Simulation summary

| Compound | Space group | System | Theory | Remark | Result | expt. |
|---|---|---|---|---|---|---|
| amorphous ZnO-MgO-Ga2O3-WO3 (21.8 mol% MgO, 7.3 mol% WO3 and 3.6 mol% Ga2O3, balance ZnO) | - | - | r2SCAN+rVV10 | a learned potential made the glass | material density 5.344 g/cm3; Young's modulus 95.7 GPa; average coordination number of the cations 4.39; average bond length 1.975 angstrom; formation energy per atom (E_form) -1.93 eV per atom | - |
| La3CuAg2 | Cmmm | - | r²SCAN | - | reflectivity (450 nm) 47 %; reflectivity (550 nm) 51 %; reflectivity (633 nm) 53 %; reflectivity (650 nm) 55 % | - |
| Cs2PdI2Cl4 | I4/mmm | - | r2SCAN + spin-orbit coupling | The undoped crystal's own electrons and holes change the coefficient by 10 μV/K or more up to 10¹⁸ per cm³ at 600 K and up to 10¹⁹ at 900 K, and the second set's often at heavier doping and lower temperature too. Those values, of which some even have their sign reversed, hang on the gap, and on giving electrons and holes the same relaxation time. r2SCAN usually makes a gap too narrow. HSE06 gives these bands a gap of 1.30 eV | intrinsic Seebeck coefficient at 600 K with DOS scattering -597 μV/K; intrinsic Seebeck coefficient at 900 K with DOS scattering -440 μV/K | - |
| Sc4TaFe19P12 | Pm | - | r²SCAN | - | formation energy per atom -0.64 eV per atom | - |
| amorphous Si59H36O5 at 1.807 g/cm³ | - | - | r2SCAN+rVV10 | a learned potential made the glass | Young's modulus 49.517 GPa; mean coordination number 3.836; average bond length 2.281 angstrom; formation energy per atom (E_form) -0.047 eV per atom; calculated pressure 0.777 GPa | - |
| Rh2CuV | Fm-3m | - | PET-MAD-S 1.6 (machine-learned potential) | - | frequency of the lowest Γ-point optical mode (negative values denote imaginary frequencies) 179.0 cm^-1 | - |
| HfSi4C3Ge2 | Cm | - | PET-OMAD-S (machine-learned potential) | without LO-TO splitting | maximum zone-center phonon frequency (no LO-TO splitting) 830 cm^-1 | - |
| CsMo3Se3 | P6_3/m | - | r2SCAN+rVV10 | - | average atomic basin volume of cesium from Bader analysis 36.2 Å3; average atomic basin volume of molybdenum from Bader analysis 14.6 Å3; average atomic basin volume of selenium from Bader analysis 32.5 Å3 | - |
| IrV2S6 | P-1 | - | r2SCAN+rVV10 | - | formation energy per atom -0.83 eV per atom | - |
| L12 ScPt3 | Pm-3m | - | BEEF-vdW | - | formation energy per atom -1.03 eV per atom | formation enthalpy = -380 kJ/mol |
| Sr3AlP3 | Pnma | 600 K | r2SCAN+rVV10 | - | third- to second-order force ratio F_3/F_2 in percent at classical thermal displacements 26; % of heat-carrying phonon scattering from 4ph processes 8; coherences' conductivity κ_C as a percentage of total lattice thermal conductivity 16 | - |
| Na4MoN2O2 | P-1 | F(O) (4-fold site), sublattice concentration 1/8 | PBE0 | doubtful: differences from other cells or methods may come from unequal k-meshes, smearings or other settings | max. atomic spin moment m_s 0.340 μ_B | - |
| La12Ni6Zn | Im-3 | - | r²SCAN | - | ħω_ph at 50% of cumulative ρ(77 K) 5.3 meV | - |
| BaCuPuS3 | Cmcm | - | r²SCAN | - | calculated band-gap energy 0.43 eV | - |
| EuGeN2 | I-42d | - | r²SCAN | - | nearest-neighbour Ge–N distance 1.87 angstrom; nearest-neighbour Eu–N distance 2.55 angstrom | - |
| Ag3CoPd3O8 | C2/m | - | r2SCAN+U | - | average atomic basin volume of silver from Bader analysis 17.7 Å3; average atomic basin volume of cobalt from Bader analysis 7.1 Å3; average atomic basin volume of palladium from Bader analysis 12.2 Å3; average atomic basin volume of oxygen from Bader analysis 10.8 Å3 | - |
| Ca2TaWN5 | Cmc21 | at 600 K | r²SCAN | - | third- to second-order force ratio F_3/F_2 in percent at classical thermal displacements 21; % of heat-carrying phonon scattering from 4ph processes 11; coherences' conductivity κ_C as a percentage of total lattice thermal conductivity 24 | - |
| CsLi2ICl2 | P2_1/m | - | r2SCAN+rVV10 | - | convex hull distance ΔE_hull 79 meV per atom; energy of cohesion 3.29 eV per atom; D_calc 3.18 g/cm3; E_form (SOC) -1.934 eV per atom | - |
| TlSn2PTe2 | P-3m1 | - | r2SCAN+rVV10 | - | D_calc 7.07 g/cm3; energy above the lowest-energy combination of other phases 67 meV per atom; energy of cohesion 3.13 eV per atom; density of states at the Fermi energy 0.36 per eV per atom | - |
| KLaTe2(10-14) (R-3m) on Ba2ZnN2(001) (I4/mmm) | - | - | r2SCAN+rVV10 with HSE06 band edges | - | hole barrier from KLaTe2 into Ba2ZnN2 -1.22 eV; electron barrier from Ba2ZnN2 into KLaTe2 -0.44 eV | - |
| Cu2AuF8 | C2/m | - | r2SCAN+rVV10 | - | convex hull distance ΔE_hull 157 meV per atom; energy of cohesion 3.15 eV per atom; D_calc 5.51 g/cm3; E_form (SOC) -1.415 eV per atom | - |
| SrIr2InSn | P4/nmm | - | r²SCAN | - | plasma energy ħω_p 3.75 eV; rms Fermi velocity ⟨v_F²⟩^(1/2) 5.57 ×10⁵ m/s; figure of merit ρ_0λ 20.1 ×10⁻¹⁶ Ω m²; ħω_p,min 3.57 eV; largest principal value of ω_p 3.83 eV; ρλ product along the best axis 18.2 ×10⁻¹⁶ Ω m² | - |
| Sc2CoCuSn2 | P3m1 | - | r²SCAN | - | density of states at the Fermi energy including spin-orbit interaction 0.46 per eV per atom | - |
| Ca3Ag2F8 | P2/m | - | r²SCAN | - | volume 18.1 Å³ per atom | - |